Simulation summary

- yttrium(III) telluride [Immm, no. 71]: a calculation of effective masses (r²SCAN on HSE06+D3's structure, without spin-orbit coupling) absolute VBM offset between spin channels 0.00 eV
- CN<sub>2</sub>O<sub>2</sub>V<sub>2</sub> [P-3m1, no. 164]: r2SCAN convex hull distance ΔE<sub>hull</sub> 124 meV atom⁻¹, E<sub>coh</sub> 6.01 eV/atom, crystal density 4.07 g/cc
- AsBiO<sub>6</sub>Sr [P312, no. 149], (0001) in-plane biaxial strain of +1.2%: PET-OMAD-S (machine-learned potential) (remark: without LO-TO splitting) highest optical phonon frequency at Γ 622 cm-1
- Co<sub>2</sub>InTa<sub>2</sub> [P4/mbm, no. 127]: r2SCAN EFG tensor eigenvalue V<sub>zz</sub> for Ta 30.3 ×10²¹ V/m², asymmetry parameter of the electric field gradient at Ta 0.30, modulus of the tantalum nuclear quadrupole coupling e²Qq/h 2324 MHz, maximum tantalum nuclear quadrupole resonance (NQR) frequency 493 MHz, EFG tensor eigenvalue V<sub>zz</sub> for Co 5.29 ×10²¹ V/m², asymmetry parameter of the electric field gradient at Co 0.61
- AuGe<sub>3</sub>La<sub>2</sub>Pd<sub>4</sub> [P-4m2, no. 115]: r2SCAN N(E<sub>F</sub>) with SOC 0.58 per eV per atom
- Al<sub>3</sub>As<sub>5</sub>B<sub>2</sub> [R3m, no. 160], (10-10) in-plane biaxial strain of +2.4%: PET-OMat-S (machine-learned potential) E<sub>strained</sub> − E<sub>unstrained</sub> 11.93 meV atom⁻¹, average of the two in-plane principal stresses (tension taken as positive) 3.965 GPa
- Cu<sub>4</sub>La<sub>3</sub>Zn<sub>4</sub> [Immm, no. 71]: r2SCAN interband ε<sub>2</sub> at 0.5 eV 124, interband ε<sub>2</sub> at 0.75 eV 77, interband ε<sub>2</sub> at 1 eV 43, interband ε<sub>2</sub> at 1.25 eV 27, interband ε<sub>2</sub> at 1.5 eV 17, interband ε<sub>2</sub> at 2 eV 10
- TiAl2 [Cmmm]: r2SCAN rms displacement of Ti along the a axis at 298 K 0.065 angstrom, Ti rms displacement from equilibrium along b, ⟨u_b²⟩^(1/2), at 298 K 0.062 angstrom, u<sub>rms</sub>,∥c(Ti, 298 K) 0.066 angstrom, rms displacement of Al along the a axis at 298 K 0.071 angstrom, Al rms displacement from equilibrium along b, ⟨u_b²⟩^(1/2), at 298 K 0.072 angstrom, u<sub>rms</sub>,∥c(Al, 298 K) 0.072 angstrom
- Ba2AuZn4Ge3 [P-4m2]: r2SCAN second-order elastic constant C<sub>11</sub> 98.5 GPa, second-order elastic constant C<sub>13</sub> 49.6 GPa, second-order elastic constant C<sub>33</sub> 90.1 GPa, second-order elastic constant C<sub>66</sub> 25.5 GPa
- film of R-3m NaN<sub>3</sub> (01-12) on Pnnm FeSe<sub>2</sub> (001): r²SCAN+rVV10 ideal work of separation (W<sub>sep</sub>) 0.590 J/m^2, minimum interfacial distance 1.98 angstrom, dipole-induced potential shift at the interface -2.19 eV
- As<sub>2</sub>CuGa<sub>3</sub>Te<sub>2</sub> [P-4m2, no. 115], Cu-on-Ga antisite defect, 1d site at (0, 0, 0.5): r²SCAN+rVV10 with HSE06 band edges (remark: further charges may be stable) (0/−1) thermodynamic transition level above the valence band edge 0.04 eV, (0/−1) thermodynamic transition level below the conduction band edge 0.90 eV, (−1/−2) thermodynamic transition level above the valence band edge 0.14 eV, (−1/−2) thermodynamic transition level below the conduction band edge 0.79 eV
- GaS<sub>3</sub>Y [Ama2, no. 40], S interstitial: HSE06 (remark: further charges may be stable) (0/−2) thermodynamic transition level above the valence band edge 2.15 eV, (0/−2) thermodynamic transition level below the conduction band edge 0.70 eV
- C<sub>7</sub>H<sub>3</sub>F<sub>2</sub>P [P2<sub>1</sub>/m, no. 11]: rVV10 (remark: doubtful) directional harmonic mean hole mass ⟨1/m<sub>h</sub>*⟩⁻¹ 3.910 m_e
- K3Y2US6 [C2/m]: r²SCAN+rVV10 convex hull distance ΔE<sub>hull</sub> 7 meV atom⁻¹, E<sub>coh</sub> 5.05 eV/atom, crystal density 3.85 g/cc, energy of formation including the spin-orbit interaction -2.046 eV/atom
- amorphous Si62B38 oxynitride with 62% N: r²SCAN+rVV10 (remark: a learned potential made the glass) specific heat capacity in the harmonic approximation at 500 K 1.05 J/g·K, specific heat capacity in the harmonic approximation at 600 K 1.13 J/g·K
- ordered Mg<sub>0.4</sub>Zn<sub>0.6</sub>S<sub>0.8</sub>Se<sub>0.2</sub> [R3m, no. 160]: PBEsol compression modulus 66 GPa
- Fe<sub>2</sub>Pt [I4/mmm, no. 139]: r2SCAN atomic volume 13 A^3/atom
- In<sub>2</sub>O<sub>5</sub>V [Pna2<sub>1</sub>, no. 33], calculated at 600 K: r²SCAN+U 50% quantile of the κ<sub>L</sub>-weighted phonon frequency distribution for a 100 nm grain size 69 cm-1, 90% quantile of the κ<sub>L</sub>-weighted phonon frequency distribution for a 100 nm grain size 363 cm-1
- C<sub>2</sub>CrLa [Amm2, no. 38], external pressure of 8 GPa: PBEsol+SOC calculated E<sub>g</sub> 0.0 eV
- Au<sub>2</sub>Ga [Pnma, no. 62]: HSE12 calculated E<sub>g</sub> 0.0 eV
- MnNi<sub>12</sub>Sn<sub>3</sub> [P4/mmm, no. 123]: r2SCAN product of resistivity and electron mean free path along the least favourable axis 27.5 ×10⁻¹⁶ Ω m², transport spin polarization 50 %
- Bi<sub>14</sub>O<sub>24</sub>W [P1, no. 1]: r2SCAN position of the strongest infrared absorption band 202 cm-1, integrated intensity of the strongest infrared absorption band 2370 km/mol, total integrated IR intensity 34829 km/mol, highest LO frequency of the IR-active modes 935 cm-1
- Cl<sub>2</sub>S<sub>2</sub>Th [C2/m, no. 12]: r²SCAN+rVV10 hole effective mass along [101] 0.83 m_e, effective mass of holes in a direction inclined at 2° to [10−1] 20 m_e
- monoclinic zirconia: PBE0 calculated direct gap E<sub>g</sub>^dir 6.10 eV; vs experimental value: smallest direct gap 5.3 eV (monoclinic, electron energy loss spectroscopy)
- GeO<sub>5</sub>Sr<sub>3</sub> [P4/ncc, no. 130]: DD-r²SCANH with spin-orbit coupling calculated E<sub>g</sub> 6.1 eV
- Ag<sub>2</sub>CuF<sub>6</sub>Zn [P2<sub>1</sub>/c, no. 14]: r2SCAN compression modulus 80 GPa
- C<sub>12</sub>H<sub>14</sub>CuN<sub>4</sub>O<sub>4</sub> [Fdd2, no. 43]: r²SCAN+rVV10 bulk modulus divided by modulus of rigidity 2.57, longitudinal sound velocity 3.51 km s⁻¹, shear-wave speed c<sub>s</sub> 1.78 km s⁻¹, Debye-averaged speed of sound 1.99 km s⁻¹, Debye characteristic temperature 281 K, minimum lattice thermal conductivity 0.88 W m-1 K-1
- CuSr [R-3m, no. 166], under uniaxial strain of -3% in the [0001] direction: r2SCAN lattice constant a 4.308 angstrom, lattice constant c 22.76 angstrom, crystal density 4.116 g/cc, average nearest-neighbor distance 2.829 angstrom, d<sub>min</sub>(Sr–first shell) 3.170 angstrom, longest Sr bond length in the first coordination shell 3.178 angstrom
- C<sub>14</sub>H<sub>16</sub>N<sub>2</sub>O<sub>6</sub>Zn [P2<sub>1</sub>/c, no. 14]: r²SCAN+rVV10 exfoliation energy per unit area 21.9 meV/Å², E<sub>exfol</sub>/atom 35 meV atom⁻¹, exfoliation energy E<sub>exf</sub> with the layer frozen at its bulk geometry 30.3 meV/Å², ionisation energy I of the free-standing layer 5.42 eV, electron affinity of the monolayer 1.81 eV
- AgBa<sub>2</sub>CuSb<sub>2</sub> [P-6m2, no. 187], 1/1 superlattice: r2SCAN ΔH<sub>f</sub> -0.9 eV/atom
- CsF<sub>6</sub>HfLi [P-31c, no. 163]: r²SCAN shifted to the HSE06 gap static refractive index n(0) 1.43, electronic contribution to the dielectric constant 2.04, real refractive index (589 nm) 1.44, static electronic birefringence 0.000, 589 nm birefringence 0.000, Abbe number 88
- (101)-oriented B<sub>2</sub>C<sub>2</sub>Er surface [P4/mbm, no. 127], terminated by a half-occupied layer of Er, with BC beneath: r2SCAN work function φ 3.0 eV